Calculated properties

C16H14N2O5 (P-1) by r²SCAN+rVV10 → mean electron effective mass 6.70 electron masses
LiNO2·H2O (P21/c) by r²SCAN+rVV10 → volume 9.8 Å³ per atom [experiment: volume 10.53 Å³/atom (diffraction)]
KSmSiSe4 (P21) by r²SCAN+rVV10 → hole mass (along b) 0.33 m_e, hole mass (at 4° from the normal to the bc plane) 5.2 m_e, hole mass (at 4° from c) 10 m_e
lanthanum disilicate (La2Si2O7) (P21/c, monoclinic), conduction-band electrons by HSE06 with spin–orbit coupling → highest power factor over relaxation time (with a coefficient of at least 100 microvolt per K, 300 K) 3.5 ×10¹⁰ W/(m K² s)
FeAuSn2 (P-3m1) by DFT (r2SCAN) → resistivity times mean free path along worst axis 21.3 ×10⁻¹⁶ Ω m²
Ga4RhNi3 (R3, rhombohedral) by DFT-PBEsol → density 9.14 g/cm³, energy above competing phases 31 meV/atom, states at Fermi level 0.59 per eV per atom
Zn2BrCl3 (Pmm2) by r²SCAN+rVV10 → hole mass (along a) 0.51 m_e, hole mass (along b) 7.8 m_e
hexagonal BaAl2O4 (P63) by DFT (r2SCAN) → mean electron effective mass 0.47 electron masses